Calculated properties

[DFT (r2SCAN)] cubic GaWMn2 (Fm-3m): L* value = 74, a* (CIELAB colour) = 1, CIELAB b* (+ yellow, − blue) = -2, chroma (C*ab) = 3
[r2SCAN+U+rVV10] MgCo5MnO12 (P1): layer strain upon isolation from the bulk = 0.0 %, repeat distance per layer in the bulk = 9.22 Å, shortest interlayer contact = 2.95 Å
[DFT (r2SCAN)] orthorhombic Pd4MgSb (Cmmm): formation energy from the elements = -0.5 eV/atom
[r2SCAN+rVV10] monoclinic GaInAg2Te2Se2 (C2): avg. Bader charge (Ag) = 0.24 e, avg. Bader charge (In) = 0.98 e, avg. Bader charge (Ga) = 0.90 e, avg. Bader charge (Te) = -0.45 e, avg. Bader charge (Se) = -0.73 e
[RPBE] baddeleyite (zirconia): volume per atom = 12 Å3/atom; vs lab value: volume 11.70 Å³/atom (diffraction)
[r2SCAN+rVV10] tetragonal CoVTa (P4/nbm): volume per atom = 14 Å3/atom
[DFT (r2SCAN)] triclinic AlIn6Bi17O36(-111) (P1): γ_surf = 0.5 J m⁻²
[r2SCAN with HSE06 band edges] orthorhombic SnCaSr (Pnma), B dopant on a Sn site: E(0/-) - E_VBM = 0.45 eV, E_CBM - E(0/-) = 0.23 eV
[optB88-vdW] ZrPd2In (Fm-3m): volume per atom = 18 Å3/atom
[DFT (r2SCAN)] Zn2GaPN4 (Pc): crystal density = 5.61 g/cm³, energy relative to competing phases = -35 meV per atom, atomization energy per atom = 4.15 eV/atom
[DFT (r2SCAN)] orthorhombic Rb2AsO3F (Pnma): energy above the convex hull = 0.0 meV per atom, atomization energy per atom = 3.98 eV/atom, crystal density = 3.76 g/cm³
[DFT (r2SCAN)] monoclinic Fe2Ca2Si2C (C2/m): crystal density = 3.85 g/cm³